{"compound": "YGa2N3", "space_group": "I-4m2, #119", "method": "GGA-PBEsol", "shear modulus (VRH average) [GPa]": 34.31, "Young's modulus (Voigt–Reuss–Hill average) [GPa]": 95.77, "elastic stiffness coefficient c11 [GPa]": 270.6, "elastic stiffness coefficient c12 [GPa]": 60.68, "elastic stiffness coefficient c13 [GPa]": 126.9}
{"compound": "fluorite-type CoSi2", "space_group": "Fm-3m", "method": "GGA-PBEsol", "Poisson's ratio (Hill)": 0.317, "polycrystalline longitudinal elastic wave velocity vl [km/s]": 7.732, "aggregate shear-wave velocity VS [km/s]": 4.005, "Debye temperature derived from elastic moduli [K]": 575.2, "measured": "Debye temperature 510 K"}
{"compound": "ZnCuRa2", "space_group": "R3m, #160", "method": "GGA-PBEsol", "ω_log [meV]": 6.9, "electron–phonon coupling constant times mean square phonon energy [meV²]": 28}
{"compound": "Bi2ZnMgBa", "space_group": "P2/m, #10", "method": "r²SCAN", "magnetization M [μ_B/atom]": 0.00}
{"compound": "Cs3TlTe2O6", "space_group": "P3m1, #156", "method": "HSE", "magnetization M [μ_B/atom]": 0.00}
{"compound": "PtPrSb", "space_group": "P63mc, #186", "method": "r2SCAN+rVV10", "spin polarization P of the electric current (P < 0 for minority spin) [%]": 0.0, "rms Fermi velocity [10⁵ m/s]": 4.36, "minimum directional plasma frequency [eV]": 1.61, "ρ0λ [10⁻¹⁶ Ω m²]": 46.8, "product of bulk resistivity and mean free path along the most favourable axis [10⁻¹⁶ Ω m²]": 39.4, "ρλ along the worst axis [10⁻¹⁶ Ω m²]": 75.4}
{"compound": "ZnPd2Li3Ge2", "space_group": "P-4m2, #115", "method": "r²SCAN", "calculated density [g/cm^3]": 6.65, "energy relative to competing phases [meV per atom]": 31, "E_coh per atom [eV per atom]": 3.26, "electronic DOS g(EF) [per eV per atom]": 0.29}
{"compound": "CrTlICl2", "space_group": "P4mm, #99", "method": "r²SCAN", "volume per atom [Å^3/atom]": 28.5}
{"compound": "Sr2BiH", "space_group": "P4/mmm", "method": "HSE", "calculated Eg^dir [eV]": 0.87}
{"compound": "Sn4Ni8ScTm3", "space_group": "P-6m2, #187", "method": "r²SCAN", "remark": "4f moments left out", "magnetization M [μ_B/atom]": 0.00}
{"compound": "NaHF2", "space_group": "I4/mcm, #140", "method": "r²SCAN", "volume per atom [Å^3/atom]": 9.5, "measured": "NaHF2 (R-3m): volume 11.98 Å³/atom (diffraction)"}
{"compound": "PtHfSi", "space_group": "F-43m, #216", "system": "+2.4% (001) biaxial strain", "method": "GW (G0W0@PBE)", "calculated direct band gap [eV]": 2.221}